Calculated properties

[r2SCAN meta-GGA] Na2RuO3 (C2/c): electron band mass = 21.00 m₀
[r2SCAN+U] La₃Mn₂O₁₄Sb₃ (R3̄m, No. 166): electron band mass = 0.44 m₀
[r2SCAN+U] CoO₁₂P₄ (P1̄, No. 2): electron band mass = 5.50 m₀
[r2SCAN+rVV10] BrCl₃K₂Pd (Amm2, No. 38): electron band mass = 0.95 m₀
[r2SCAN meta-GGA] bismuth sulfide Bi₂S₃ (Pccn, No. 56), +0.8% biaxial strain in the (001) plane (remark: doubtful): electron band mass = 0.36 m₀ [measured: Bi2S3 (Pnma): electron mass = 0.76 m_e (polycrystal, 3.4e+19 carriers per cm³, 295 K)]
[r2SCAN meta-GGA] orthorhombic AlDyO₃: electron band mass = 1.80 m₀
[SCAN] AlCu₂GaSe₂Te₂ (C2, No. 5): electron band mass = 0.10 m₀
[r2SCAN+U] sodium cobalt oxide Na₉Co₂O₇ (Pca2₁, No. 29): electron band mass = 39.00 m₀
[r2SCAN meta-GGA] barium bismuth oxide Ba₂BiO₄ (C2, No. 5): electron band mass = 0.42 m₀
[r2SCAN+U] Mn₃O₆Te (R3̄, No. 148): electron band mass = 0.40 m₀
[r2SCAN+rVV10] K₂P₂Si (Ibam, No. 72): electron band mass = 0.76 m₀
[r2SCAN+U+rVV10] C₄H₁₆Mn₂N₂O₁₄P₂ (P2₁/c, No. 14): electron band mass = 10.00 m₀
[EV93] BaK₂MnO₈V₂ (P3̄m1, No. 164), +2% biaxial strain in the (11-20) plane (remark: doubtful: the result may have an error that comes from the set-up or the analysis): electron band mass = 1.89 m₀
[r2SCAN+U+rVV10] BrFeO (Pmmn, No. 59): electron band mass = 2.70 m₀
[HSE06 hybrid DFT] Zn7S2Se2Te3 (R3m): electron band mass = 0.16 m₀
[r2SCAN+rVV10] francium zinc sulfide Fr₂Zn₂S₃ (C2/m, No. 12): electron band mass = 0.24 m₀